Simulation summary

1. ordered Rb0.5K0.5H in P4/mmm: PET-OMAD-S (machine-learned potential) (remark: doubtful) coefficient of linear expansion at room temperature averaged over the three principal axes 49.83 10⁻⁶/K, mode-averaged Grüneisen parameter at room temperature 1.566, C_P(T = 300 K) 41.04 J/(mol K), S at 298.15 K 59.42 J/(mol K)
2. LaSc3As4 in Pm-3m: LDA coefficient of linear expansion at room temperature averaged over the three principal axes 11.09 10⁻⁶/K, mode-averaged Grüneisen parameter at room temperature 1.597, C_P(T = 300 K) 191.36 J/(mol K), S at 298.15 K 260.96 J/(mol K)
3. BaSrCl4 in P4/mmm: PET-OMAD-S (machine-learned potential) coefficient of linear expansion at room temperature averaged over the three principal axes 26.32 10⁻⁶/K, mode-averaged Grüneisen parameter at room temperature 2.053, C_P(T = 300 K) 151.86 J/(mol K), S at 298.15 K 242.64 J/(mol K)
4. rock-salt TiC in Fm-3m: PBEsol coefficient of linear expansion at room temperature averaged over the three principal axes 5.493 10⁻⁶/K, mode-averaged Grüneisen parameter at room temperature 1.542, C_P(T = 300 K) 34.24 J/(mol K), S at 298.15 K 24.18 J/(mol K) [measured: linear thermal expansion coefficient 7.2 10⁻⁶/K (nominal average value), heat capacity 8.04 cal/(mol K) (293 K), standard entropy 24.2 J/(mol K) (298.15 K)]
5. strontiofluorite (strontium difluoride) (SrF2): PET-OMAD-S (machine-learned potential) coefficient of linear expansion at room temperature averaged over the three principal axes 18.89 10⁻⁶/K, mode-averaged Grüneisen parameter at room temperature 1.760, C_P(T = 300 K) 70.17 J/(mol K), S at 298.15 K 82.74 J/(mol K) [measured: linear thermal expansion coefficient 18.04 10⁻⁶/K (CaF2 structure, 298 K, X-ray camera), Grüneisen parameter 1.62 (298 K, from thermal expansion, thermal and elastic data), heat capacity 69.99 J/(mol K) (298.15 K, evaluated compilation), standard entropy 82.1 J/(mol K) (298 K)]
6. ordered Ta0.75Nb0.25C in Pm-3m: PBEsol coefficient of linear expansion at room temperature averaged over the three principal axes 5.206 10⁻⁶/K, mode-averaged Grüneisen parameter at room temperature 1.906, C_P(T = 300 K) 37.18 J/(mol K), S at 298.15 K 38.90 J/(mol K)
7. rock-salt caesium hydride (CsH): PBE (remark: doubtful) coefficient of linear expansion at room temperature averaged over the three principal axes 44.68 10⁻⁶/K, mode-averaged Grüneisen parameter at room temperature 1.200, C_P(T = 300 K) 43.18 J/(mol K), S at 298.15 K 74.30 J/(mol K) [measured: heat capacity 40.6 J/(mol K) (298 K)]
8. rock-salt muriate of potash (KCl) in Fm-3m: PBE coefficient of linear expansion at room temperature averaged over the three principal axes 40.33 10⁻⁶/K, mode-averaged Grüneisen parameter at room temperature 1.603, C_P(T = 300 K) 51.52 J/(mol K), S at 298.15 K 85.36 J/(mol K) [measured: linear thermal expansion coefficient 37 10⁻⁶/K (rocksalt, 293 K), Grüneisen parameter 1.392 (rock salt, single crystal, 295 K, ultrasonic pulse), heat capacity 12.31 cal/(mol K) (298 K), standard entropy 82.59 J/(mol K) (298.15 K)]
9. Sr2MoWO8 in I-4: PET-OMAD-S (machine-learned potential) coefficient of linear expansion at room temperature averaged over the three principal axes 12.02 10⁻⁶/K, mode-averaged Grüneisen parameter at room temperature 1.115, C_P(T = 300 K) 234.2 J/(mol K), S at 298.15 K 282.1 J/(mol K)
10. rock-salt NaBr in Fm-3m: PBEsol coefficient of linear expansion at room temperature averaged over the three principal axes 38.70 10⁻⁶/K, mode-averaged Grüneisen parameter at room temperature 1.641, C_P(T = 300 K) 51.34 J/(mol K), S at 298.15 K 85.88 J/(mol K) [measured: linear thermal expansion coefficient 42 10⁻⁶/K (300 K), Grüneisen parameter 1.55 (expansion), heat capacity 52.3 J/(mol K) (B1, 298 K), standard entropy 86.8 J/(mol K) (298.15 K, evaluated compilation)]
11. α2-trititanium aluminide (Ti3Al): PBEsol (remark: doubtful: the result may have an error that comes from the set-up or the analysis) coefficient of linear expansion at room temperature averaged over the three principal axes 7.747 10⁻⁶/K, α_⊥c(300 K) 7.578 10⁻⁶/K, linear thermal expansion coefficient parallel to the c axis at room temperature 8.087 10⁻⁶/K, mode-averaged Grüneisen parameter at room temperature 1.225, C_P(T = 300 K) 90.48 J/(mol K), S at 298.15 K 99.44 J/(mol K) [measured: linear thermal expansion coefficient 12 10⁻⁶/K (D0_19), linear thermal expansion coefficient 12 10⁻⁶/K (296 to 1273 K)]
12. B2 nickel monoaluminide (NiAl) in Pm-3m: PBEsol coefficient of linear expansion at room temperature averaged over the three principal axes 11.75 10⁻⁶/K, mode-averaged Grüneisen parameter at room temperature 1.921, C_P(T = 300 K) 45.88 J/(mol K), S at 298.15 K 51.02 J/(mol K) [measured: linear thermal expansion coefficient 15 10⁻⁶/K, heat capacity 45.9 J/(mol K) (300 K), standard entropy 12.93 cal/(mol K) (CsCl type, 298 K)]